DFT results

When BAs (F-43m) at ambient pressure is measured, the thermal conductivity is 1160 W/(m K) (295 K, time-domain thermoreflectance) and the thermal conductivity is 1320 W/(m K) (295 K). When BAs (zincblende, F-43m) at ambient pressure is measured, the thermal conductivity is 1260 W/(m K) (single crystal, 298 K, isotopically pure 10B, highest of many spots, time-domain thermoreflectance). When w-boron arsenide (at a pressure of 4 GPa) is calculated with r²SCAN, the lowest zone-centre optic mode frequency (negative when imaginary) is 138.3 cm-1, the directionally averaged lattice thermal conductivity κL at 300 K is 1125 W/(m K), the 300 K lattice thermal conductivity (LTC) transverse to the c axis is 1208 W/(m K), the c-axis lattice thermal conductivity at 300 K is 959.0 W/(m K) and the average κL at 300 K (isotopically pure) is 1300 W/(m K). When AgTaF6 (silver hexafluorotantalate) (space group P4_2/mcm, tetragonal) is calculated with PBEsol, the lowest zone-centre optic mode frequency (negative when imaginary) is 10.37 cm-1, the mean electronic dielectric constant ε∞ is 2.627, the directionally averaged long-wavelength refractive index is 1.621 and the ne − no is -0.007.